Computed values

formula	space group	case	functional	remark	result	experiment
KNaFe2Cl8	C2/m	-	r²SCAN+U+rVV10 shifted to the HSE06 gap	-	refractive index at 589 nm for light polarized along a 1.74; b-axis refractive index at 589 nm 1.76; refractive index n for 589 nm light polarised normal to (001) 1.80	-
intermetallic Ba4Cu2Au	P-1	C2/m order	r²SCAN	-	density of states N(E) averaged over approximately EF ± 0.4 eV 0.769 states/eV per atom	-
KCdAsO4	R-3	-	r²SCAN	-	Vzz at the K nucleus -2.96 ×10²¹ V/m²; asymmetry parameter η of the K EFG tensor 0.00; absolute value of the nuclear quadrupole coupling constant of potassium 4.32 MHz; highest NQR transition frequency for K 2.16 MHz; Vzz at the Cd nucleus -1.21 ×10²¹ V/m²; asymmetry parameter η of the Cd EFG tensor 0.00	-
cobalt palladium selenide Co4PdSe8	F-43m	-	r²SCAN	-	electronic DOS at the Fermi energy 0.39 per eV per atom	-
YSc2Zn9	R-3m	-	r²SCAN	-	per-atom electron population of the occupied Y(4d) states 2.8; EF-referenced center of mass of the occupied Y 4d partial DOS -2.21 eV; per-atom electron population of the occupied Sc(3d) states 2.2; EF-referenced center of mass of the occupied Sc 3d partial DOS -1.47 eV; per-atom electron population of the occupied Zn(3d) states 10; EF-referenced center of mass of the occupied Zn 3d partial DOS -7.58 eV	-
BN(110) (F-43m)/GeO2(10-11) (P3_121) heterostructure	-	-	r²SCAN+rVV10 with HSE06 band edges	-	hole barrier from BN into GeO2 1.54 eV; electron barrier from GeO2 into BN 1.90 eV	-
Ir(111)/LaScO3(100)	-	-	r²SCAN+rVV10	-	vertical distance across the interface 2.02 angstrom	-
silver chromium oxide AgCrO4	Cmcm	-	PBEsol+U	has imaginary modes; without LO-TO splitting	highest phonon wavenumber at q = 0 (without LO–TO splitting) 892 1/cm	-
intermetallic SrAg2Sn2	I4/mmm	-	r²SCAN	-	computed bandgap 0.00 eV	-
ScAu2Ge	Cmcm	-	r²SCAN	-	ε″ (interband, 3 eV) 17; ε″ (interband, 5 eV) 8.8	-
rock-salt scandium arsenide	Fm-3m	-	r²SCAN	-	volume per atom 20.5 A^3/atom	volume 20.39 Å³/atom (diffraction)
CaRhCu	Imma	-	r²SCAN	-	elastic shear modulus 42.5 GPa; Young's modulus 113 GPa; Poisson's ratio 0.32; calculated density 6.74 g/cm³; bulk modulus under hydrostatic loading 105 GPa; universal anisotropy index (5G_V/GR + KV/KR − 6) 0.38	-